Computed values

## In3AlSb4 (I-42m, #121), antimony on the aluminum site, under the most favorable growth conditions for the defect
r2SCAN+rVV10 with HSE06 band edges results
ΔH_f (E_F = E_VBM + E_g/2): 1.27 eV

## Co2ZrGe4O12 (P4/nbm)
r2SCAN+U results
d(log moment)/d(log volume): 0.02
inverse volume compressibility: 149 GPa

## PbSnTe2 (R3m)
r2SCAN with spin–orbit coupling results
remark: The undoped crystal's own electrons and holes change the coefficient by 10 μV/K or more up to 10¹⁹ per cm³ at 300 K, up to 10²⁰ at 600 K and up to 10²⁰ at 900 K, and the second set's often at heavier doping and lower temperature too. Those values, of which some even have their sign reversed, hang on the gap, and on giving electrons and holes the same relaxation time. r2SCAN usually makes a gap too narrow. HSE06 gives these bands a gap of 0.16 eV
intrinsic S at 300 K: -22 uV/K
intrinsic S at 600 K: -39 uV/K
intrinsic S at 900 K: -47 uV/K

## AcAg4Cd2 (I4/mmm, #139)
r2SCAN meta-GGA results
interband part of Im ε(ω) at a photon energy of 3 eV: 11
interband part of Im ε(ω) at a photon energy of 5 eV: 3.9

## Na6(SO4)2ClF (Fm-3m, #225), n-type conduction
r2SCAN with spin–orbit coupling results
Seebeck coefficient (1e+18 cm⁻³ doping, 600 K): -507 uV/K
Seebeck coefficient (1e+19 cm⁻³ doping, 600 K): -311 uV/K
Seebeck coefficient (1e+20 cm⁻³ doping, 600 K): -134 uV/K

## Tl4Mo5O17 (P-1, #2)
HSE06 hybrid DFT results
theoretical E_gap: 3.26 eV

## BiCuTeO6 (P2/c, #13)
HSE06 hybrid DFT results
size of the largest magnetic moment inside any copper atomic sphere: 0.73 Bohr magnetons

## WCrRuPt (Pmmm)
r2SCAN meta-GGA results
intensity reflection coefficient at 450 nm: 60 %
intensity reflection coefficient at 550 nm: 63 %
intensity reflection coefficient at 633 nm: 65 %
intensity reflection coefficient at 650 nm: 65 %

## Co2Cr3O12 (Pbcn, #60)
r2SCAN meta-GGA results
bulk modulus B: 86 GPa

## Ba2Mg3O5 (C2/m, #12)
r2SCAN meta-GGA results
theoretical E_gap: 3.87 eV

## HfTiS6 (Pm), holes
HSE06 with spin–orbit coupling results
Seebeck coefficient (1e+18 cm⁻³ doping, 900 K): 708 uV/K
Seebeck coefficient (1e+19 cm⁻³ doping, 900 K): 511 uV/K
Seebeck coefficient (1e+20 cm⁻³ doping, 900 K): 316 uV/K
Seebeck coefficient (1e+21 cm⁻³ doping, 900 K): 144 uV/K

## Y6Pt5Cu (Immm, #71)
r2SCAN meta-GGA results
plasma energy ħω_p: 5.21 eV
Fermi-surface rms average of v_F: 6.21 ×10⁵ m/s
λ × ρ_0: 11.8 ×10⁻¹⁶ Ω m²
minimum plasma energy ħω_p: 4.75 eV
largest principal plasma frequency: 5.50 eV
resistivity–mean free path product along the best axis: 10.7 ×10⁻¹⁶ Ω m²

## C10H12Cl2CuN4O2 (P-1, #2)
r2SCAN+D3(BJ) results
E_form: -0.24 eV per atom

## zinc orthosilicate phase III
r2SCAN meta-GGA results
low-frequency dielectric constant: 6.5
measured: Zn2SiO4 (R-3): static permittivity = 6.6 (polycrystal, millimetre-wave dielectric measurement)

## TiGa3(001) (I4/mmm)/titanium monoselenide (10-10) (P6_3/mmc) stack
r2SCAN+rVV10 results
W_sep: 1.62 J/m^2
minimum distance across the interface d_min: 2.43 Å
Φ(TiGa3) − Φ(TiSe): 0.340 eV

## Ti2ZrSe5Te (P3m1), +3% biaxial strain in the (0001) plane
rev-vdW-DF2 results
remark: doubtful: the average over energy may be far from the value at the Fermi level itself, and can even change the other way
density of states within about 0.2 eV of the Fermi energy: 0.312 states/eV per atom

## Na2MgSnTe4 (C2)
r2SCAN+rVV10 results
ρ: 4.44 g/cm3
ΔE vs. competing phases: 24 meV per atom
energy of cohesion: 2.95 eV per atom

## silicon(IV) sulfide (Pna2_1, #33), biaxially strained by +0.75% in the (001) plane
HISS results
softest optical mode frequency at q = 0 (negative if unstable): 94.47 cm⁻¹

## CaAlSiH (P3m1, #156)
r2SCAN with spin–orbit coupling results
remark: The undoped crystal's own electrons and holes change the coefficient by 10 μV/K or more up to 10¹⁸ per cm³ at 600 K and up to 10¹⁹ at 900 K, and the second set's often at heavier doping and lower temperature too. Those values, of which some even have their sign reversed, hang on the gap, and on giving electrons and holes the same relaxation time. r2SCAN usually makes a gap too narrow. HSE06 gives these bands a gap of 0.89 eV
intrinsic conductivity normalised by the relaxation time τ at 600 K: 0.015 ×10¹⁸ per Ω m s
intrinsic conductivity normalised by the relaxation time τ at 900 K: 0.21 ×10¹⁸ per Ω m s

## BaPdZnSn2 (I-4m2, #119)
r2SCAN meta-GGA results
ħω_p (intraband, unscreened): 4.77 eV
lowest bare plasma energy over all polarisations: 4.64 eV
lowest-energy plasmon: 11.53 eV
total solar absorptance of an opaque surface: 45 %
daylight transmittance of a 10 nm film: 22 %
spectral extent of optical hyperbolicity: 0.00 eV

## Cs4ZnO3 (P2_1/c, #14)
r2SCAN+rVV10 results
cesium 5p occupation number per atom: 5.9
centre of gravity of the occupied Cs 5p states with respect to the top of the valence band: -8.42 eV
zinc 3d occupation number per atom: 9.9
centre of gravity of the occupied Zn 3d states with respect to the top of the valence band: -5.03 eV
oxygen 2p occupation number per atom: 5.4
centre of gravity of the occupied O 2p states with respect to the top of the valence band: -1.02 eV

## C10H16O4 (P-1, #2)
r2SCAN with spin–orbit coupling results
spin-splitting energy ΔE (VB): 0.00 meV
valence-band linear Rashba/Dresselhaus spin-splitting coefficient: 0.00 eV Å
conduction-band spin splitting: 0.00 meV
k-linear conduction-band spin-splitting coefficient: 0.00 eV Å

## SrMoIr (P4/nmm, #129)
DFT (PBEsol) results
softest optical mode frequency at q = 0 (negative if unstable): 82.94 cm⁻¹
phonon-limited in-plane resistivity ρ_ab at 300 K: 21.32 μΩ·cm
phonon-limited resistivity along the c axis at 300 K: 141.6 μΩ·cm
electron-phonon coupling constant λ: 0.411
electronic mean free path ℓ at 300 K: 5.616 nm

## hafnium trisulphide (Cmcm, #63), oxygen replacing sulfur, 4c site at fractional coordinates (0, 0.72, 0.25), growth optimized for forming this defect
r2SCAN+rVV10 with HSE06 band edges results
E_f(q = 0, E_F = E_VBM): 1.33 eV
E_f(q = -1, E_F = E_VBM): 3.22 eV
E_f(q = -2, E_F = E_VBM): 4.79 eV

## TaNb6Ga (Pm-3, #200)
r2SCAN meta-GGA results
tantalum 5d occupation number per atom: 3.8
occupied Ta 5d band center relative to the Fermi level: -1.87 eV
niobium 4d occupation number per atom: 4.2
occupied Nb 4d band center relative to the Fermi level: -1.79 eV
gallium 4s occupation number per atom: 1.1
occupied Ga 4s band center relative to the Fermi level: -6.89 eV

## Zr9V4S (Cmcm, #63), V 2p, reference: vanadium, in space group 229
r2SCAN meta-GGA results
core-level binding energy referenced to the Fermi level: 511.87 eV
ΔBE: -0.23 eV
initial-state core-level shift: -0.03 eV
final-state contribution to the core-level shift: -0.20 eV

## dysprosium(10-10) (P6_3/mmc)/lanthanum oxide (01-11) (P-3m1) stack
r2SCAN+rVV10 results
remark: this method failed a lab check: work of separation
W_sep: 1.40 J/m^2

## KNa2PO3S (Cm, #8), biaxially strained by -1% in the (001) plane
DFT (PBEsol) results
low-frequency dielectric constant: 7.0

## TiCo2Ni (P4/mmm)
r2SCAN meta-GGA results
net magnetization: 0.46 T
spin polarization ratio at the Fermi level: -88 %

## Li4Cu3AcF12 (Im-3, #204)
r2SCAN+U results
occupied Cu 3d band center relative to the Fermi level: -4.08 eV
actinium 6d occupation number per atom: 0.9
occupied Ac 6d band center relative to the Fermi level: -6.52 eV
actinium 5f occupation number per atom: 0.4
occupied Ac 5f band center relative to the Fermi level: -6.19 eV

## Mg2VBr6 (C2/m)
HSE06 hybrid DFT results
size of the largest magnetic moment inside any vanadium atomic sphere: 2.58 Bohr magnetons

## CaAg on 3C-SiC(110)
r2SCAN with HSE06 band edges results
remark: this method failed its lab check
φ_Bn: 0.96 eV
φ_Bp: 1.26 eV